Calculated properties

According to r2SCAN+U, CrTl3O4 (Fmm2, no. 42) has a magnetic moment per atom of 0.12 μB/atom. According to GGA-PBE, ThMgO3 (Pnma, no. 62) has an atomic volume of 12.6 Å3/atom. According to r2SCAN+rVV10, PdAgNaBr6 (R3, no. 146) has a density of 4.92 g/cm³, an energy above the convex hull of competing phases of 37 meV atom⁻¹ and a cohesion energy of 2.58 eV atom⁻¹. At the r²SCAN level, Fe3C (P6322, no. 182) shows an atomic volume of 10.2 Å3/atom. Experimentally, Fe3C (Pnma) has a volume of 9.67 Å³/atom (120 K, diffraction). According to MACE-MPA-0 (machine-learned potential), LaKS2 (R-3m, no. 166) has an atomic volume of 29.5 Å3/atom. When LaKS2 (R-3m) is measured, the volume is 28.79 Å³/atom (300 K, diffraction). At the GW (G₀W₀@PBE) level, BaLiSb (P63/mmc, no. 194) shows a calculated band-gap energy of 1.10 eV. According to revPBE, Pb4TeSSe2 (P4mm) (1 + 1 superlattice) (remark: doubtful: it includes the strain energy of another functional's geometry) has a formation energy from the elements of -0.50 eV atom⁻¹. At the r²SCAN level, Al2YGdO6 (Pmn21, no. 31) shows an atomic volume of 10.3 Å3/atom. According to HSE, YGaTeO6 (P312) has a calculated min. direct gap of 5.47 eV. According to HSE, CaHgB4O8 (P-1) has a magnetic moment per atom of 0.00 μB/atom. At the GGA-PBEsol level, Nowotny–Juza ZnLiN (at a pressure of 5 GPa) shows a lowest optical-branch frequency at the BZ center (negative for an imaginary mode) of 366.0 cm-1, a directionally averaged lattice thermal conductivity κL at 300 K of 18.94 W m⁻¹ K⁻¹ and a κl,avg (300 K, no isotope scattering) of 23.55 W m⁻¹ K⁻¹. According to GGA-PBEsol, YGaN2 (P3m1) (remark: doubtful) has an ε∞ (isotropic average) of 7.417 and an orientationally averaged refractive index in the long-wavelength limit of 2.723. At the r²SCAN level, Mn3Sb2As (C2/c, no. 15) shows an atomic volume of 20.2 Å3/atom. According to r2SCAN+rVV10, ZnBi2O2Cl4 (P-4m2, no. 115) has a formation energy from the elements of -1.47 eV atom⁻¹. According to PET-OMAD-S (machine-learned potential), PbCa3 (Pm-3m, no. 221) (remark: doubtful: the cell and its end members may not have kept one structure) has a ΔH_mix from the Fm-3m end members Ca and Pb of -417.0 meV atom⁻¹. At the r²SCAN level, V2PN (P63/mmc, no. 194) shows a density of 5.53 g/cm³, a cohesion energy of 5.37 eV atom⁻¹ and a density of states at the Fermi level of 0.605 per eV per atom.